With DFT (r2SCAN), we obtain for cubic ScZrMn4 (No. 216) a bulk modulus B of 74 GPa.
With DFT (r2SCAN), we obtain for Hf6MnGa2 (P-62m) a bulk modulus B of 111 GPa.
Calculations on rhombohedral Ti3Ta3Sn2 (No. 155) with DFT (r2SCAN) yield a bulk modulus B of 147 GPa.
Calculations on CsCl-type LiAg (Pm-3m) with DFT (r2SCAN) yield a bulk modulus B of 47 GPa.
Calculations on rhombohedral RbLi2YCl6 (No. 148) with SevenNet-l3i5 (machine-learned potential) yield a bulk modulus B of 14 GPa.
With DFT (r2SCAN), we obtain for hexagonal BaNi3Cu2 (No. 191) a bulk modulus B of 104 GPa.
Calculations on Ta2Be (I4/mcm) with DFT (r2SCAN) yield a bulk modulus B of 197 GPa.
With MACE-MPA-0 (machine-learned potential), we obtain for rhombohedral WNbMo3 (No. 160) a bulk modulus B of 316 GPa.
With DFT (r2SCAN), we obtain for rhombohedral Sr2YMg9 (No. 166) a bulk modulus B of 34 GPa.
With DFT (PBEsol), we obtain for monoclinic NbNi4Ga (No. 12) a bulk modulus B of 205 GPa.
Calculations on hexagonal Ga2S3 (No. 178) with DFT (r2SCAN) yield a bulk modulus B of 39 GPa. When Ga2S3 (Cc) is measured, the bulk modulus is 49 GPa (powder, high-pressure X-ray diffraction data of Lai et al.).
With EAM (force field), we obtain for monoclinic TiMo (No. 12) a bulk modulus B of 158 GPa.
With r2SCAN+rVV10, we obtain for orthorhombic AgTe5 (No. 63) a bulk modulus B of 52 GPa.
Calculations on GaZrF5 (P21/c) with DFT (r2SCAN) yield a bulk modulus B of 43 GPa.
Calculations on monoclinic Mg3Ni3MnO8 (No. 12) with r2SCAN+U yield a bulk modulus B of 168 GPa.
Calculations on orthorhombic Zr3Rh2PdZnAl2 (No. 38) with DFT (r2SCAN) yield a bulk modulus B of 152 GPa.